Na2Tl2P2Se6 (C2/m, #12) was studied in r2SCAN+rVV10, where its E above hull equals 69 meV atom⁻¹, its cohesive energy (E_coh) equals 3.07 eV atom⁻¹, its density ρ equals 4.83 g cm⁻³ and its formation energy per atom including spin-orbit coupling equals -0.523 eV atom⁻¹.

Within SevenNet-0 (machine-learned potential), TiCu2 (Cmcm, #63) (+1.5% strain along the [001] axis, no transverse cell relaxation) is found to have a ΔE vs. the undeformed cell of 1.444 meV atom⁻¹ and a uniaxial stress (tension positive) of 2.260 GPa.

Within r2SCAN, Hf2Zr3Co2 (C2/m, #12) is found to have an elastic modulus c44 of 31.3 GPa, an elastic modulus c55 of 22.4 GPa, an elastic modulus c66 of 61.1 GPa, an elastic modulus c15 of 1.7 GPa, an elastic modulus c25 of 9.9 GPa and an elastic modulus c35 of 2.3 GPa.

Within HSE06 + SOC, ZnGeSe2 (P3m1, #156) is found to have a σ/τ (undoped, 900 K) of 0.00070 ×10¹⁸ per Ω m s.

Within r2SCAN, Ca2Ir4Ge3As (P-4m2, #115) is found to have a hyperbolic spectral bandwidth Δ(ħω) of 0.00 eV and an average imaginary part of the interband relative permittivity (800–2500 nm) of 35.

the In0.25Ga0.75As0.25P0.75–In0.0625Al0.25Ga0.6875As heterointerface, pseudomorphic on GaAs(001) was studied in HSE06 + SOC, where its conduction band lineup (In0.0625Al0.25Ga0.6875As measured from In0.25Ga0.75As0.25P0.75) equals -0.042 eV, its valence band lineup (In0.25Ga0.75As0.25P0.75 measured from In0.0625Al0.25Ga0.6875As) equals -0.168 eV, its calculated band gap Eg of In0.25Ga0.75As0.25P0.75 equals 1.757 eV and its calculated band gap Eg of In0.0625Al0.25Ga0.6875As equals 1.548 eV.

Na2Ni(SeO3)2 (P-3) was studied in r2SCAN+U, where its density-of-states mass of conduction electrons equals 7.9 m_0, its effective density of states in the conduction band at room temperature equals 5.6e+20 cm⁻³, its energy offset of the next same-spin conduction band equals 0.08 eV, its effective mass of a hole (m*h) equals 4.1 m_0, its density of states effective mass of holes equals 5.6 m_0 and its valence band effective density of states Nv at room temperature equals 3.4e+20 cm⁻³.

Li5CuO4 (C2/m, #12) was studied in r2SCAN+D3(BJ), where its lowest zone-centre optic mode frequency (negative when imaginary) equals 253.2 1/cm, its average high-frequency dielectric constant equals 4.107 and its orientationally averaged refractive index in the long-wavelength limit equals 2.026.

La2ZnCoO6 (R-3, #148) was studied in r2SCAN+U, where its total magnetic moment per atom equals 0.00 Bohr magnetons per atom.

Within r2SCAN, CoPt15Zn4 (P4/mmm) is found to have an avg. Bader vol. (Co) of 9.7 Å³, an avg. Bader vol. (Pt) of 16.4 Å³ and an avg. Bader vol. (Zn) of 9.7 Å³.

Within r2SCAN+rVV10, C14H10N4O6 (P21/c) is found to have a density-of-states mass of conduction electrons of 6.3 m_0, an effective density of states in the conduction band at room temperature of 4e+20 cm⁻³, an energy separation between the two lowest conduction bands of 0.00 eV, an effective mass of a hole (m*h) of 9.2 m_0, a density of states effective mass of holes of 9.0 m_0 and a valence band effective density of states Nv at room temperature of 6.7e+20 cm⁻³.

Within r2SCAN, Pd4PtIn (Cmmm, #65) is found to have a mean atoms-in-molecules (AIM) charge on Pd of -0.12 e, a mean atoms-in-molecules (AIM) charge on Pt of -0.50 e and a mean atoms-in-molecules (AIM) charge on In of 0.98 e.

Experimentally, Fe2O3 (α) has a band gap of 2.2 eV (n-type). Within G₀W₀@HSE06, CaIrO3-type iron sesquioxide is found to have a spin-conserving Eg^dir (G0W0/HSE06) of 2.84 eV, an exchange splitting of the conduction band minimum from G0W0 on top of HSE06 of 0.24 eV, a G0W0 quasiparticle band gap with an HSE06 starting point of 2.63 eV and a valence band edge spin splitting (HSE06+G0W0) of 0.38 eV.

MgMnTeO6 (P-31c) (at 600 K) was studied in r2SCAN+U, where its 50% thermal conductivity accumulation frequency at 100 nm grain size equals 113 1/cm and its 90% thermal conductivity accumulation frequency at 100 nm grain size equals 276 1/cm.

Within r2SCAN, Sc5Sb2 (Cmcm, #63) (remark: metallic, and in good metals electrons carry most of the heat) is found to have a Pugh ratio (K/G) of 1.66, a longitudinal speed of sound of 5.27 km/s, a vt of 3.04 km/s, an average speed of sound of 3.38 km/s, a Debye temperature θD of 351 K and a minimum lattice thermal conductivity of 0.77 W m⁻¹ K⁻¹.

Within r2SCAN, Sc2ZnB6 (P6/mmm, #191) is found to have a total magnetic moment per atom of 0.00 Bohr magnetons per atom.

Pd8Bi4S (Pmm2, #25) was studied in r2SCAN, where its formation energy per atom equals -0.20 eV atom⁻¹.

Within r2SCAN+rVV10, C10H8Cl2CuN2 (P-1, #2) is found to have an elastic modulus c11 of 18.9 GPa, an elastic modulus c12 of 7.9 GPa, an elastic modulus c13 of 11.7 GPa, an elastic modulus c22 of 57.7 GPa, an elastic modulus c23 of 7.3 GPa and an elastic modulus c33 of 30.2 GPa.

Within DD-r2SCANH, carbon dioxide (C2, #5) (under biaxial strain of -3% in the (001) plane, other dimensions fixed) is found to have a calculated E_gap of 12.61 eV.

FeRh3Ga2 (P4/mmm, #123) was studied in r2SCAN, where its intensity reflection coefficient at 450 nm equals 56 %, its intensity reflection coefficient at 550 nm equals 52 %, its intensity reflection coefficient at 633 nm equals 48 % and its intensity reflection coefficient at 650 nm equals 48 %.

CaAu2GaSn (P4/nmm) was studied in r2SCAN, where its nearest-neighbour bond length d(Au–Ga) equals 2.47 Å, its nearest-neighbour bond length d(Au–Sn) equals 2.84 Å and its nearest-neighbour bond length d(Ca–Au) equals 3.39 Å.

Within r2SCAN+rVV10, BiGaF8 (C2/m, #12) is found to have an electron density-of-states effective mass of 1.10 m_0, a m*_DOS,h of 16.69 m_0, a minimum energy separation to the next conduction band for states near the CBM of 0.26 eV, a lightest principal electron mass of 1.08 m_0, a m*e along the heaviest axis of 1.23 m_0 and an energy of the lowest opposite-spin conduction state above the conduction band minimum of 0.00 eV.

Within r2SCAN+rVV10, C12H14N2O10U (P-1, #2) is found to have an elastic modulus c11 of 23.1 GPa, an elastic modulus c12 of 8.0 GPa, an elastic modulus c13 of 10.0 GPa, an elastic modulus c22 of 20.1 GPa, an elastic modulus c23 of 8.3 GPa and an elastic modulus c33 of 22.8 GPa.

Within r2SCAN+rVV10, P4/mmm TiAl(101) on I41/a CaZnF4(112) is found to have a closest atomic contact across the interface of 1.97 Å and an interfacial dipole shift of 0.494 eV.

Within BLYP, Sn substituting for P in MgGeP2 (I-42d) (1 in 16) is found to have a total spin magnetic moment of the cell of 0.998 μB and a maximum local spin moment of 0.387 μB.

Co5AlO8 (R-3m, #166) (at 300 kelvin) was studied in r2SCAN+U, where its a-axis phonon thermal conductivity κph equals 54 W m⁻¹ K⁻¹, its κL along b equals 54 W m⁻¹ K⁻¹ and its κL along c equals 53 W m⁻¹ K⁻¹.

Within r2SCAN, TiPtIn (P-62m, #189) is found to have a mean atoms-in-molecules (AIM) charge on Ti of 1.42 e, a mean atoms-in-molecules (AIM) charge on Pt of -1.64 e and a mean atoms-in-molecules (AIM) charge on In of 0.22 e.

Within PBEsol, Sr2CN2BrI (Cm) is found to have a static k value of 7.9.

BaCa2MgIn4 (R-3m, #166) was studied in r2SCAN, where its n(Ba 5p) per atom summed over filled states equals 6.0, its band center ε_5p − EF of occupied Ba states equals -14.22 eV, its n(In 5s) per atom summed over filled states equals 1.5, its band center ε_5s − EF of occupied In states equals -5.33 eV, its n(In 5p) per atom summed over filled states equals 2.7 and its band center ε_5p − EF of occupied In states equals -1.86 eV.

Within r2SCAN, Sr4MgSi2N6 (Fddd, #70) is found to have a static k value of 17.9.

Experiment gives VF3 (R-3c) a volume of 12.95 Å³/atom (diffraction). VF3 (Pm-3m) was studied in r2SCAN, where its volume per atom equals 14.2 Å³ per atom.

Within r2SCAN, the (110) facet of carrollite (copper cobalt sulfide) (S-terminated, with Co beneath) is found to have an electron work function of 5.47 eV.